Computed values

compound & space group & functional & result & experiment \\
\hline
Ga2InP3 & P3m1 & DFT (r2SCAN) & formation energy -0.44 eV per atom & - \\
Hg$_5$As$_2$I$_4$ & I-4 & r2SCAN+rVV10 & magnetic moment 0.00 μB per atom & - \\
ordered Sn$_{0.5}$Ge$_{0.5}$O$_2$ & I4$_1$/a & DFT (PBEsol) & calculated smallest direct gap 1.230 eV & - \\
rock-salt sodium fluoride & Fm-3m & DFT (PBE) & calculated band gap 6.09 eV & band gap = 11.5 eV \\
CaCu$_2$Si$_2$ & I4/mmm & DFT (r2SCAN) & volume 16.0 Å³ per atom & volume = 16.32 Å³/atom (diffraction) \\
Ca$_2$YH$_2$F$_5$ & Imm2 & hybrid DFT (HSE06) & calculated least direct gap 3.75 eV & - \\
BeGeF$_4$ & P2$_1$/m & DFT (r2SCAN) & magnetic moment 0.00 μB per atom & - \\
Sc$_3$BN & I4mm & DFT (r2SCAN) & logarithmic mean energy of the phonons that couple in r2SCAN 23.8 meV; London penetration depth without defects in r2SCAN 76 nm; coherence length without defects in r2SCAN 41 nm; spread of the superconducting gap over the Fermi surface in r2SCAN 129 %; product of λ and the phonons' mean square energy in r2SCAN 837 meV² & - \\